formula	symmetry	system	functional	remark	result	experiment
Tl₂Ga₂AlAs₅	I-4m2, #119	-	r2SCAN+SOC	-	computed band-gap energy 0.00 eV	-
SiTe	C2, #5	-	r2SCAN+rVV10	-	in-plane effective electron mass m*e,∥ 0.28 m₀; electron effective mass mn* (density of states) 0.79 m₀; effective density of states at the conduction band edge at 300 K 1.8e+19 cm^-3; CB1–CB2 separation 0.48 eV; effective hole mass 0.40 m₀; mh* (∥ layers) 0.29 m₀	-
ZnTaO₃F	P-1, #2	point defect V(O), site multiplicity 2, Wyckoff letter i, coordinates 0.24, 0.31, 0.5	r2SCAN with HSE06 band edges	further charges may be stable	ε(2+/0) − Ev 4.11 eV; Ec − ε(2+/0) 1.87 eV; ε(0/1-) − Ev 4.82 eV; Ec − ε(0/1-) 1.16 eV	-
NdCuSn	P6₃mc, #186	-	r²SCAN	-	occupation n_5d per Nd atom 2.3; occupied Nd 5d band center relative to the Fermi level -2.42 eV; occupation n_3d per Cu atom 9.7; occupied Cu 3d band center relative to the Fermi level -3.20 eV; occupation n_5s per Sn atom 1.4; occupied Sn 5s band center relative to the Fermi level -7.77 eV	-
In₆ICl₅	C2/m, #12	-	r2SCAN+rVV10	-	average Bader volume of In 28.5 Å^3; average Bader volume of I 45.0 Å^3; average Bader volume of Cl 30.2 Å^3	-
Na₂Cu₅Si₄O₁₄	P-1, #2	-	HSE	-	computed band-gap energy 4.04 eV	-
(001) ThRu₂Al₁₀ surface	Cmcm, #63	-	r²SCAN	-	surface energy γ 1.42 J m-2	-
BaCoTeO₆	C2, #5	-	r2SCAN+U shifted to the HSE06 gap	-	static index of refraction (electronic only) 2.07; ε∞ 4.28; index of refraction at 589 nm 2.17; long-wavelength birefringence 0.155; Δn(589 nm) 0.207; Abbe's number 12	-
C₉H₁₇CoN₆	P-1, #2	-	r2SCAN+rVV10	-	electron m* at 8° relative to the a axis 6.4 m₀; effective mass mn* for electrons 8° away from [01−1] 22 m₀; effective mass mn* for electrons 33° away from [1−10] 44 m₀	-
Tl3Cu3Ta2S8	C2	Mg on Cu's site, site 4c at 0.13 0.25 0.68	DD-RSH-CAM	further charges may be stable	ε(1+/0) − Ev 2.64 eV; Ec − ε(1+/0) 0.46 eV; ε(0/1-) − Ev 2.94 eV; Ec − ε(0/1-) 0.16 eV	-
YScIrPd	F-43m	-	r²SCAN	-	computed band-gap energy 0.00 eV	-
L12 CrPt₃	Pm-3m, #221	-	GGA-PBEsol	-	density of states N(E) averaged over approximately EF ± 0.4 eV 1.085 states/eV per atom; spin polarisation near the Fermi level 59.27 %; max. atomic spin moment ms 2.698 μ_B	ordered moment 2.88 μB (for Cr, polarized neutron diffraction)
NaGaSnP₂	R3m, #160	-	r2SCAN+rVV10	-	magnetization M 0.00 μB/atom	-
PbSnS₃	Pnma, #62	-	rVV10	-	computed maximum gap around the Fermi energy 0.787 eV; computed HOMO-LUMO gap 0.787 eV	band gap 1.05 eV (orthorhombic)
K₂Mo₂O₇	P-1, #2	-	r²SCAN	-	electron Fröhlich coupling constant 9.65; αh 13.8; average energy of the polar longitudinal-optic modes 42 meV	-
Sr₂RhZn	R3m, #160	-	LDA	-	E_form -0.31 eV atom⁻¹	-
NaTi(CN2)2	R-3m	-	PBEsol+DMFT at 600 K with a fixed double counting, paramagnetic	-	Eg (DMFT, paramagnetic) 0.0 eV; m*/m_band (DMFT) 2.86; Sommerfeld coefficient γ per formula unit from DMFT 21.1 mJ/(mol K²); highest DMFT-calculated instantaneous local moment along the quantization axis 1.47 μ_B; largest long-lived local moment of the paramagnet along a single axis from dynamical mean-field theory 0.70 μ_B	-
Y₃In₅	Cmcm, #63	-	r²SCAN	-	spectral width of the hyperbolic regime 0.00 eV; average interband ε₂ between 800 and 2500 nm 38	-
Ca₂Pd₅SnGe₂	P4/mbm, #127	-	r²SCAN	-	absorption cross section per particle volume (C_abs/V) for a small sphere immersed in water, 400 to 700 nm 26 μm²/μm³; absorption cross section per particle volume (C_abs/V) for a small sphere immersed in water, 700 to 1350 nm 5.7 μm²/μm³	-
SrInSn₄	F-43m, #216	-	r²SCAN	-	Sr 4d partial density of states at the Fermi level per eV per Sr atom 0.27; In 5s partial density of states at the Fermi level per eV per In atom 0.15; In 5p partial density of states at the Fermi level per eV per In atom 0.39; Sn 5s partial density of states at the Fermi level per eV per Sn atom 0.14; Sn 5p partial density of states at the Fermi level per eV per Sn atom 0.36	-
TaWCo6	P-6m2	-	r2SCAN with spin–orbit coupling	-	Ta orbital moment for magnetization along the c axis -0.005 μ_B	-
film of PbBr₂(100) [Pnma] on SnO₂(100) [P4₂/mnm]	-	-	r2SCAN+rVV10 with HSE06 band edges	-	Ev(PbBr₂) - Ev(SnO₂) 1.36 eV; Ec(PbBr₂) - Ec(SnO₂) 2.02 eV	-
Rb₃Pm₂TmSe₆	C2/m, #12	-	r2SCAN+rVV10	-	effective mass of electrons 0.53 m₀	-
Cu₂MnV₃(PO₄)₆	P1, #1	-	r2SCAN+U	-	on-site magnetic moment m_Mn 3.30 μ_B	-